Calculated properties

r2SCAN+rVV10 predicts that C$_7$H$_7$Cl$_2$N (P2$_1$/c) has a hole mass (along b) of 2.1 m_e, a hole mass (at 2° from c) of 12 m_e and a hole mass (at 2° from the normal to the bc plane) of 32 m_e. r2SCAN+rVV10 gives Li$_2$TlReBr$_8$ (P$\bar{1}$) a mean electron effective mass of 2.60 m_e. DD-RSH-CAM predicts that RbTlS (P3m1) has a theoretical band gap of 2.70 eV. r2SCAN+SOC gives Pt$_3$Zn (Cmmm) a volume of 14.8 Å³/atom. In the lab, Pt3Zn (Pm-3m) shows a volume of 14.75 Å³/atom (diffraction). DFT-r2SCAN predicts that LiBa$_3$Ru$_2$O$_9$ (Cmcm) has a theoretical band gap of 0.17 eV. r2SCAN+rVV10 gives Pb3O(BO3)F (Pbcm) a mean Bader basin volume (Pb) of 23.7 Å³, a mean Bader basin volume (B) of 1.6 Å³, a mean Bader basin volume (O) of 14.3 Å³ and a mean Bader basin volume (F) of 15.6 Å³. HSE06+SOC gives MgOs$_3$B$_4$ (Cmcm) a undoped conductivity over relaxation time (a, 300 K) of 300 ×10¹⁸ per Ω m s, a undoped conductivity over relaxation time (a, 600 K) of 300 ×10¹⁸ per Ω m s, a undoped conductivity over relaxation time (a, 900 K) of 290 ×10¹⁸ per Ω m s, a undoped conductivity over relaxation time (b, 300 K) of 71 ×10¹⁸ per Ω m s, a undoped conductivity over relaxation time (b, 600 K) of 70 ×10¹⁸ per Ω m s and a undoped conductivity over relaxation time (b, 900 K) of 69 ×10¹⁸ per Ω m s. DFT-r2SCAN gives MgTi$_3$Rh$_4$ (R$\bar{3}$m) a wavelength (dip in reflectance) of 630 nm and a reflectance (dip in reflectance) of 46 %. DFT-r2SCAN gives Y$_3$Mn$_2$Ge$_7$ (Cmmm) a nearest neighbours (Mn–Ge) of 2.35 Å and a nearest neighbours (Y–Ge) of 3.02 Å. DFT-r2SCAN gives LaMg6Zn6 (Immm) a highest phonon energy of 38 meV. DFT-HSE06 predicts that As at the Si position in chalcopyrite cadmium silicon phosphide has a zero phonon line (hole capture at charge 0) of 1.57 eV, a relaxation energy (hole capture at charge 0) of 0.24 eV, a mean phonon energy (hole capture at charge 0) of 40 meV, a lower bound on the Huang Rhys factor (hole capture at charge 0) of 6.0, a classical barrier to nonradiative capture (hole capture at charge 0) of 1.89 eV and an emission peak if radiative (hole capture at charge 0) of 1.33 eV. DFT-r2SCAN gives RhInSn$_3$ (C2/m) a bulk modulus of 78 GPa.